Calculated properties

At the SevenNet-l3i5 (machine-learned potential) level, WSi₃C₄ (space group R3m) shows an E_form of 0.00 eV atom⁻¹.
According to r2SCAN meta-GGA, PaNp₅S₆ (space group C2/m) has an E_form of -2.02 eV atom⁻¹.
At the r2SCAN meta-GGA level, LiCuPu₂O₂Se₂ (space group P-4m2) shows an E_form of -2.21 eV atom⁻¹.
According to RPA@r²SCAN, MgLa₂SnO₆ (space group R-3) has an E_form of -3.07 eV atom⁻¹.
At the revPBE+D3 level, C15 ZrCr₂ (space group Fd-3m) shows an E_form of -0.04 eV atom⁻¹.
According to PET-OMAD-S+D3(BJ) (machine-learned potential), KAuCl₄ (space group P2₁/c) has an E_form of -1.02 eV atom⁻¹. As measured, it has a formation enthalpy of -609 kJ/mol, or -1.052 eV/atom (isoperibol solution calorimetry).
According to HSE06, corrected for spin-orbit coupling, rock salt PbTe has an E_form of -0.37 eV atom⁻¹. When PbTe (Fm-3m) is measured, the formation enthalpy is -70.8 kJ/mol (altaite, 298.15 K).
At the r2SCAN meta-GGA level, Sc5O4 (space group P-3m1) shows an E_form of -2.79 eV atom⁻¹.
According to r2SCAN meta-GGA, Y₂MnC₂ (space group C2/m) has an E_form of -0.38 eV atom⁻¹.
At the r2SCAN meta-GGA level, Ti₂₂N₂₉ (space group C2/m) shows an E_form of -1.65 eV atom⁻¹.
At the r²SCAN+rVV10 level, SrLaBi₂S₆ (space group P2₁/c) shows an E_form of -1.39 eV atom⁻¹.
At the WC level, hexagonal Ga₂S₃ (space group P6₁) (remark: doubtful: it includes the strain energy of another functional's geometry) shows an E_form of -0.72 eV atom⁻¹. Measurements on Ga2S3 (Cc) find a formation enthalpy of -122.8 kcal/mol (298 K).